According to r2SCAN meta-GGA, Li2B3O4F3 in P2_12_12_1, no. 19 has a static dielectric constant κ of 4.1.

Experimentally, Ba2DySbO6 (Fm-3m) has a static permittivity of 17 (polycrystal, 97% dense, dielectric measurement at 3 MHz). At the r2SCAN meta-GGA level, Ba2DySbO6 in Fm-3m shows a static dielectric constant κ of 21.8.

Experimentally, WO3 (P21/c) has a static permittivity of 300. At the r2SCAN meta-GGA level, WO3 in P2/c, no. 13 shows a static dielectric constant κ of 59.0.

According to PBEsol+U, Ag3InF8 in P1, no. 1 has a static dielectric constant κ of 5.7.